[PBEsol, quasi-harmonic to first order, at constant pressure, with the electrons' part, if any] B2 NiAl: molar heat capacity C_p at 300 K using the PBEsol functional = 46.0 J/(mol K); vs expt.: heat capacity = 45.9 J/(mol K) (300 K)
[PBEsol, quasi-harmonic to first order, at constant pressure, with the electrons' part, if any] fergusonite LaNbO4 in C2/c: molar heat capacity C_p at 300 K using the PBEsol functional = 120.0 J/(mol K)
[PBEsol, quasi-harmonic to first order, at constant pressure, with the electrons' part, if any] anti-Th3P4-type Tb4Bi3: molar heat capacity C_p at 300 K using the PBEsol functional = 180.6 J/(mol K)
[PBEsol, quasi-harmonic to first order, at constant pressure, with the electrons' part, if any] hexagonal LaTiSbO6 in P6_322: molar heat capacity C_p at 300 K using the PBEsol functional = 173.7 J/(mol K)